Calculated properties

AuCuSn2 (R-3), (11-20) surface, 7.3 Å film by PBEsol (remark: doubtful) → D(E) averaged from about 0.2 eV below to about 0.2 eV above E_F 0.558 states/eV per atom
L21 AlCo₂Ta, +2% biaxial (110) strain at constant perpendicular cell length by vdW-DF-cx → D(E) averaged from about 0.2 eV below to about 0.2 eV above E_F 0.590 states/eV per atom, average v_F 2.510 10⁵ m/s, spin polarization P close to the Fermi level 1.73 %, maximum local spin moment 0.881 μ_B; vs experimental value: unstrained AlCo2Ta (Fm-3m): ordered moment = 0.75 μB (for Co)
Pd₃Co₃FeMn (P4mm), in the MnFeCo₃Ni₃ lattice by PBEsol → D(E) averaged from about 0.2 eV below to about 0.2 eV above E_F 1.152 states/eV per atom, spin polarization P close to the Fermi level 24.33 %, maximum local spin moment 2.753 μ_B
NiCoP (P4/nmm), under biaxial strain of -1.5% in the (100) plane by SCAN (remark: doubtful: the average over energy may be far from the value at the Fermi level itself, and can even change the other way) → D(E) averaged from about 0.2 eV below to about 0.2 eV above E_F 0.157 states/eV per atom
Au₂La₃Si₄(010) (C2/m), 8.5 Å slab by HSE06 → D(E) averaged from about 0.2 eV below to about 0.2 eV above E_F 0.238 states/eV per atom
CaY2Pt3 (P4/mmm) by HSE06 → D(E) averaged from about 0.2 eV below to about 0.2 eV above E_F 0.434 states/eV per atom
Ni5SiP (P4/mmm) by r²SCAN → D(E) averaged from about 0.2 eV below to about 0.2 eV above E_F 0.550 states/eV per atom
RuPb2 (I4/mcm), at 3 GPa by r²SCAN → D(E) averaged from about 0.2 eV below to about 0.2 eV above E_F 0.774 states/eV per atom